C11, by material and method

α-ZnP2 (P43212). Calculations give 126 GPa with r2SCAN meta-GGA. In the lab it is 102.1 GPa (by ultrasound, on a single crystal).

rock-salt CsF. Calculations give 67.15 GPa with DFT-LDA, 51.1 GPa with r2SCAN meta-GGA and 40.8 GPa with PBE0. Experiment gives 44.06 GPa (NaCl structure) and 50.8 GPa (300 K).

cubic ReO3. Calculations give 621.6 GPa with GGA-PBE, 684 GPa with r2SCAN meta-GGA and 658.2 GPa with GGA-PBEsol. Experiment gives 570 GPa (ReO3 type, single crystal, 303 K, free vibration resonance).

fresnoite (Ba2TiSi2O8). Calculations give 197 GPa with r2SCAN meta-GGA. Measurements give 140 GPa (fresnoite, 298 K, constant electric field).

FeAl2O4 (Fd-3m). Calculations give 274 GPa with HSE06 hybrid DFT, 262 GPa with GGA-PBEsol and 277 GPa with r2SCAN meta-GGA. In the lab it is 266 GPa (hercynite, spinel, single crystal, 298 K).

cubic K2PtBr6 (Fm-3m). Calculations give 28.7 GPa with r2SCAN+rVV10. In the lab it is 21.6 GPa (Brillouin scattering / ultrasonics).

portlandite (Ca(OH)2). Calculations give 107 GPa with GGA-PBEsol, 96.7 GPa with GGA-PBE and 108 GPa with r2SCAN meta-GGA. In the lab it is 102 GPa (single crystal, Brillouin scattering), 102.8 GPa (single crystal, Brillouin scattering) and 99.28 GPa (portlandite).

B2 MgAg. Calculations give 89.8 GPa with r2SCAN meta-GGA, 90.94 GPa with GGA-PBEsol and 81.19 GPa with GGA-PBE. In the lab it is 85.35 GPa (beta', single crystal, 200 K).

Bi12TiO20 (I23). Calculations give 140 GPa with DFT-LDA, 127 GPa with r2SCAN meta-GGA and 102 GPa with GGA-PBE. Experiment gives 125 GPa (295 K).

B32 LiIn. Calculations give 34.6 GPa with GGA-PBE, 49.3 GPa with r2SCAN meta-GGA and 53.5 GPa with PBE0. Measurements give 55.89 GPa (single crystal, 293 K, ultrasonic) and 56 GPa.

YNi2B2C (I4/mmm). Calculations give 280 GPa with GGA-PBE, 301 GPa with r2SCAN meta-GGA and 297 GPa with HSE06 hybrid DFT. In the lab it is 284 GPa (single crystal, 300 K, ultrasonic time of flight).

Ca3Fe2Si3O12 garnet. Calculations give 281 GPa with HSE06 hybrid DFT, 282 GPa with PBE0 and 262 GPa with GGA-PBEsol. Experiment gives 289 GPa (andradite, garnet, single crystal, 298 K, 96 mol% andradite).